formula, symmetry, case, functional, remark, result, experiment
CsRbGeBr4, I4mm, -, r²SCAN+rVV10, -, formation energy -1.4 eV/atom, -
1L-GeBi₂Te₄/1L-MoSe₂, -, -, HSE06 with r²SCAN's spin-orbit shift, -, calculated lower sheet's gap 1.79 eV, -
rhombohedral K₂CaHgBr₆ (potassium calcium mercury bromide), "R3, #146", -, r²SCAN+rVV10, -, electron density of states mass 0.60 m_e; effective density of conduction states at 300 K 1.2e+19 per cm³; distance to the next conduction band 2.79 eV; hole mass 1.9 m_e; hole density of states mass 4.8 m_e; effective density of valence states at 300 K 2.6e+20 per cm³, -
InGaZnO4, P2/m, "Sn on In's site next to W on In's site, an ordered alloy", HSE06, Sn_In–W_In(+4) may not be converged; W_In(+3) may not be converged, binding energy (positive if they attract) (Fermi level at the valence band's top) -0.88 eV; binding energy (positive if they attract) (Fermi level at mid-gap) -0.88 eV, -
hexagonal Ta₆FeAs₂ (tantalum iron arsenide), "P-62m, #189", -, r2SCAN, "metallic, and in good metals electrons carry most of the heat", bulk over shear modulus 2.39; longitudinal sound speed 4.81 km/s; transverse sound speed 2.49 km/s; mean sound speed 2.79 km/s; Debye temperature 327 K; minimum lattice thermal conductivity 0.85 W/(m K), -
rhombohedral Sc₆RhO₁₂ (scandium rhodium oxide), "R-3, #148", -, r2SCAN, -, mean Bader basin volume (Sc) 8.4 Å³; mean Bader basin volume (Rh) 9.7 Å³; mean Bader basin volume (O) 12.8 Å³, -
monoclinic VBiO₅ (vanadium bismuth oxide), "C2/c, #15", on the lattice of VSbO5, HSE06, -, lowest optical phonon at the zone centre (negative if imaginary) -26.03 cm⁻¹, -
rhombohedral Pb₃Bi₂Te₆ (lead bismuth telluride), "R-3m, #166", -, r²SCAN+rVV10, -, volume 35 Å³/atom, -
MgRh3Al2, P4/mmm, -, r2SCAN, -, field gradient Vzz (Mg) 0.19 ×10²¹ V/m²; field gradient's asymmetry (Mg) 0.00; quadrupole coupling size (Mg) 0.906 MHz; highest NQR line (Mg) 0.272 MHz; field gradient Vzz (Al) -0.16 ×10²¹ V/m²; field gradient's asymmetry (Al) 0.00, -
triclinic C₁₅H₁₃NO₃, "P-1, #2", -, r²SCAN+rVV10, -, mean Bader basin volume (C) 9.5 Å³; mean Bader basin volume (H) 6.5 Å³; mean Bader basin volume (O) 16.8 Å³; mean Bader basin volume (N) 11.0 Å³, -
monoclinic Na₂CdS₂O₈, "C2/c, #15", -, r2SCAN, -, volume 12 Å³/atom, "volume 12.52 Å³/atom (294 K, diffraction)"
orthorhombic SrPtO₃ (strontium platinum oxide), "Cmcm, #63", at 300 K, r2SCAN, -, median speed (heat carriers along the best direction) 2.6 km/s; median lifetime (heat carriers along the best direction) 16 ps, -